r²SCAN run on Al4P3Sb (space group R3m) finished: average volume per atom = 22.6 Å^3/atom
r2SCAN+rVV10 run on IrCl4F6 (space group P21/c) finished: partial DOS of Ir 5d states at EF per eV and Ir atom = 1.25, partial DOS of Cl 3p states at EF per eV and Cl atom = 0.28, partial DOS of F 2p states at EF per eV and F atom = 0.16
r2SCAN+rVV10 run on Hg3ZrSe2Cl6 (space group P21/c) finished: root mean square displacement (RMSD) of Hg along the crystallographic a axis at 298 K = 0.200 Å, root-mean-square displacement of mercury atoms along b at 298 K = 0.146 Å, root mean square atomic displacement (Hg, ∥ c, 298 K) = 0.149 Å, root mean square displacement (RMSD) of Zr along the crystallographic a axis at 298 K = 0.114 Å, root-mean-square displacement of zirconium atoms along b at 298 K = 0.132 Å, root mean square atomic displacement (Zr, ∥ c, 298 K) = 0.125 Å
r²SCAN run on RuB (space group Immm) finished: bulk elastic modulus = 306 GPa; vs observed: RuB (P-6m2): bulk modulus = 261 GPa (powder)
r2SCAN+U run on Ni5O6 (space group C2/m) finished: rate of change of the band gap with pressure = -4.8 meV/GPa, computed V(dE_g/dV) = 0.78 eV, computed volume deformation potential of the minimum direct band gap = 0.73 eV, volume scaling exponent of the magnetic moment = 0.30, bulk modulus B = 164 GPa
HSE12 run on La13Zn2 (space group P-1), gallium replacing zinc (Ga_{Zn}), sublattice concentration 1/4 finished: mean density of states in a window of roughly ±0.4 eV centred on EF = 1.002 states/eV per atom
GGA-PBEsol run on Hg2SiSe4 (space group I-42m) finished: c33 = 42.96 GPa, c44 = 21.39 GPa, isotropic Poisson ratio (VRH) = 0.303, aggregate compressional wave velocity VP = 2.733 km s⁻¹, transverse acoustic velocity vT in polycrystalline form = 1.454 km s⁻¹, Debye temperature derived from elastic moduli = 160.7 K
r2SCAN+rVV10 with HSE06 band edges run on InAlAs2 (space group R3m), carbon replacing arsenic (C_{As}), under growth conditions most conducive to the defect, on the 3a site at (0, 0, 0.62) finished: formation energy E_f of the defect with charge 0 for a Fermi level at the top of the valence band = 2.17 eV, formation energy E_f of the defect with charge -1 for a Fermi level at the top of the valence band = 2.21 eV
GGA-PBEsol run on HfSn3O8 (space group Cmmm), -0.75% biaxial strain in the (100) plane finished: lowest optical phonon frequency at Γ (imaginary shown as negative) = 94.79 cm⁻¹, direction-averaged optical dielectric constant = 4.479, direction-averaged n(0) = 2.116
r²SCAN run on Am2Ge2O7 (space group Fd-3m), evaluated at temperature T = 300 K finished: median heat-carrier MFP = 70 nm, thermal-conductivity-weighted median phonon group velocity = 2.6 km s⁻¹, τ_median of heat-conducting phonons = 22 ps
r2SCAN+rVV10 run on MgHg2Zn3S6 (space group Cm) finished: computed E_gap = 1.50 eV
r²SCAN run on CaYRh2 (space group P4/mmm) finished: intraband plasma frequency = 5.73 eV, root mean square (RMS) electron velocity on the Fermi surface = 8.41 ×10⁵ m/s, product of resistivity and mean free path = 12.8 ×10⁻¹⁶ Ω m², minimum plasma frequency = 5.59 eV, maximum plasma frequency = 5.80 eV, ρ0λ along the best axis = 12.5 ×10⁻¹⁶ Ω m²
r2SCAN with spin–orbit coupling run on AgCN4H4 (space group P-1), electrons finished: absolute Seebeck coefficient S(T = 900 K) at doping level N = 1e+18 cm⁻³ = -752 μV/K, absolute Seebeck coefficient S(T = 900 K) at doping level N = 1e+19 cm⁻³ = -554 μV/K, absolute Seebeck coefficient S(T = 900 K) at doping level N = 1e+20 cm⁻³ = -357 μV/K, absolute Seebeck coefficient S(T = 900 K) at doping level N = 1e+21 cm⁻³ = -167 μV/K
r2SCAN+rVV10 run on BaRh2Bi2 (space group Fddd) finished: optical absorption per unit volume of a small spherical particle in water between 400 and 700 nm = 20 μm²/μm³, optical absorption per unit volume of a small spherical particle in water between 700 and 1350 nm = 6.7 μm²/μm³
r2SCAN+rVV10 with HSE06 band edges run on MgIn2SnAs4 (space group I-42m), aluminum replacing tin (Al_{Sn}), optimal growth conditions for forming the defect finished: E_form (EF at midgap) = 0.57 eV
r2SCAN+rVV10 run on melt-quenched amorphous Al0.43Y0.38Hf0.19O1.6 (remark: a learned potential made the glass) finished: harmonic specific heat at 500 K = 0.541 J/g·K, harmonic specific heat at 600 K = 0.562 J/g·K
r²SCAN run on LaRuGa (space group Pnma) finished: absorptive part of the interband relative permittivity at 0.5 eV = 48, absorptive part of the interband relative permittivity at 0.75 eV = 38, absorptive part of the interband relative permittivity at 1 eV = 30, absorptive part of the interband relative permittivity at 1.25 eV = 25, absorptive part of the interband relative permittivity at 1.5 eV = 22, absorptive part of the interband relative permittivity at 2 eV = 20
r2SCAN+rVV10 with HSE06 band edges run on Fm-3m Ag(100) on top of Ima2 Sr2In2O5(100) (remark: this method failed a lab check: a barrier's change between two metals on one substrate) finished: n-type Schottky barrier height = 1.87 eV, p-type Schottky barrier height = 0.425 eV
r2SCAN+rVV10 with HSE06 band edges run on hexagonal Rb3Sb (space group P63/mmc), antimony-site vacancy (V_{Sb}), optimal growth conditions for forming the defect (remark: further charges may be stable) finished: formation energy E_f of the defect with charge +2 for a Fermi level at the top of the valence band = -0.42 eV, formation energy E_f of the defect with charge +1 for a Fermi level at the top of the valence band = -0.21 eV, formation energy E_f of the defect with charge 0 for a Fermi level at the top of the valence band = 0.42 eV
r2SCAN+U run on Ba2FeO4 (space group I4/mmm) (remark: metallic, and in good metals electrons carry most of the heat) finished: Pugh's ratio B/G = 2.10, vl = 5.18 km s⁻¹, transverse speed of sound = 2.79 km s⁻¹, Debye velocity = 3.12 km s⁻¹, θ_Debye = 376 K, glass limit of κ_lat = 0.98 W m-1 K-1
r²SCAN run on CuIn2AsS2 (space group I-4m2) finished: formation energy = -0.52 eV/atom
GGA-PBEsol run on orthorhombic perovskite CaZrO3, ruthenium replacing zirconium (Ru_{Zr}), sublattice concentration 1/8 finished: energy of substitution = 7.83 eV
r²SCAN run on Hf4As3P (space group P-3m1) finished: real part of the dielectric function at 633 nm = -1.7, ε2 at 633 nm = 20
DFT-LDA run on SiGe (space group P-6m2), +0.5% biaxial strain in the (0001) plane finished: strain energy = 0.661 meV per atom, avg. in-plane stress (+ = tension) = 1.038 GPa